First-principles data

In experiments on GaAs (F-43m), the electron mass is 0.067 m_e (zinc blende, literature value). At the DFT-PBEsol level, ZB GaAs shows a CBM effective mass of 0.02 m_e.
When Al0.5Ga1.5O3 (alloy, monoclinic beta, C2/m) is measured, the band gap is 5.15 eV (film, XPS energy loss onset). According to revTPSS, Ga3AlO6 in Cm has a calculated VBM–CBM gap of 2.8 eV.